First-principles data

| Formula | Space group | Case | expt. | Method | Remark | Result |
|---|---|---|---|---|---|---|
| Rb4PdBr2 | No. 122 | - | - | r2SCAN+rVV10 | - | electron DOS mass 4.866 m₀; smallest principal value of the conduction-band effective mass tensor 0.65 m₀; electron effective mass in the heaviest direction 1.576 m₀; CB to CB+1 separation ΔE at the CBM k-point 0.65 eV; hole DOS mass 1.619 m₀; lowest hole effective mass in any crystal direction 1.286 m₀ |
| CuO | - | (101) film, about 8 Å thick, with Se for the outermost O | - | PBE+U | doubtful: the cells may be in different spin or electronic states, so their differences needn't come from the stated change | D(E) averaged from about 0.2 eV below to about 0.2 eV above EF 0.217 states/eV per atom; largest local magnetic moment (spin contribution) 0.637 Bohr magnetons |
| In6Se7 | No. 11 | - | In6Se7 (P21): volume 25.55 Å³/atom (diffraction) | DFT (PBE) | - | average volume per atom 27.2 Å3/atom |
| MnVO4 | Cmmm | - | - | r2SCAN+U | - | G 132 GPa; elastic modulus (E) 335 GPa |
| Pd | - | under an applied pressure of 15 GPa | Pd (Fm-3m) at ambient pressure: plasma energy 6.5 eV (crystalline, Drude fit) | DFT (PBEsol) | - | D(E) averaged from about 0.2 eV below to about 0.2 eV above EF 1.985 states/eV per atom; ⟨vF⟩ 3.209 10⁵ m/s; Drude plasma energy ħω_p averaged over directions 7.978 eV; orientationally averaged ρλ figure of merit 3.832 10⁻¹⁶ Ω m² |
| CsSnP | No. 129 | - | - | RPBE | - | conduction-band effective mass 1.25 m₀ |
| Tl2Cu2SnS4 | No. 21 | - | Tl2Cu2SnS4 (Ibam): volume 22.58 Å³/atom (175 K, diffraction) | HSEsol | - | average volume per atom 22.7 Å3/atom |
| AgZr3Se6 | No. 157 | non-spin-polarized | - | r2SCAN+rVV10 | - | formation energy from the elements -1.32 eV atom⁻¹ |
| PbCu2O2 | No. 15 | - | - | r2SCAN+rVV10 | - | volumetric mass density 8.31 g/cm3; energy above the convex hull of competing phases 14 meV atom⁻¹; cohesive energy of the solid 4.22 eV atom⁻¹ |
| CmTiTa3C5 | R3m | - | - | DFT (r2SCAN) | - | largest atomic magnetic moment 6.30 Bohr magnetons; magnetization 0.00 T; Fermi-level spin polarization magnitude 0.0 %; energy of the lowest non-ferromagnetic order relative to the ferromagnetic state -14 meV per magnetic atom |
| Sr2ZnSi3 | No. 69 | - | - | DFT (r2SCAN) | - | volumetric mass density 3.89 g/cm3; cohesive energy of the solid 3.68 eV atom⁻¹; electronic DOS g(EF) 0.39 per eV per atom |
| Ra2AcNbO6 | No. 12 | - | - | hybrid DFT (HSE06) | - | computed smallest direct gap 4.58 eV |
| YBr4O(ClO2) | No. 7 | - | - | DFT (r2SCAN) | - | net magnetic moment μ 0.00 Bohr magnetons per atom |
| InP | - | ε_biax = +1.5% in the (001) plane, all other strains zero | unstrained InP (F-43m): hole mass 0.4 m_e (298 K) | vdW-DF-C09 | doubtful: the gap is so narrow that the bands may be inverted | hole effective mass (harmonic mean over directions) 0.065 m₀ |
| CaCN2 | No. 166 | +1.5% uniaxial deformation along [0001] | unstrained CaCN2 (R-3m): a = 3.701, c = 14.714 Å (diffraction); unstrained CaCN2 (trigonal, R-3m): density 2.29 g/cm³ (293 K) | DFT (PBEsol) | - | a 3.632 Å; unit cell dimension c 15.00 Å; volumetric mass density 2.329 g/cm3; average nearest-neighbor distance ⟨dNN⟩ 1.539 Å; minimum first-shell distance around Ca 2.449 Å; maximum first-shell Ca–neighbour separation r_max 2.449 Å |
| HfSiC2 | R3m | -2% uniaxial strain along [0001] | - | rSCAN | doubtful | conduction-band effective mass 0.54 m₀ |
| CsVO2 | No. 62 | - | - | r2SCAN+U | - | largest atomic magnetic moment 1.36 Bohr magnetons; magnetization 0.00 T; energy of the lowest non-ferromagnetic order relative to the ferromagnetic state -28 meV per magnetic atom |
| ordered In0.5Al0.5N | No. 156 | (11-20) surface plane, thickness t = 9.8 Å | - | DFT-LDA | - | surface ionization potential (IP) 5.56 eV |
| NbMo2 | No. 164 | - | - | DFT (r2SCAN) | - | elastic Debye temperature θD 417.6 K |
| NaCa2 | No. 164 | - | - | DFT (r2SCAN) | - | volumetric mass density 1.36 g/cm3; energy above the convex hull of competing phases 82 meV atom⁻¹; cohesive energy of the solid 1.67 eV atom⁻¹; electronic DOS g(EF) 0.77 per eV per atom |
| 3R-MoSe2 | - | freestanding sheet, N = 3 layers | - | PBE+D3(BJ) | - | cleavage energy 0.57 J m-2 |
| AuAlTe2 | No. 72 | temperature: 300, carriers: electrons, doping: 19 | - | DFT (r2SCAN) | - | electronic relative permittivity εel provided to AMSET 8.0 |
| ScAlNAs | P3m1 | - | - | MACE-MPA-0 (machine-learned potential) | - | bulk modulus 84 GPa |
| NiGaF6 | No. 2 | - | - | r2SCAN+U | the magnetic order is undecided | largest atomic magnetic moment 0.96 Bohr magnetons; magnetization 0.00 T; energy of the lowest non-ferromagnetic order relative to the ferromagnetic state 0.0 meV per magnetic atom |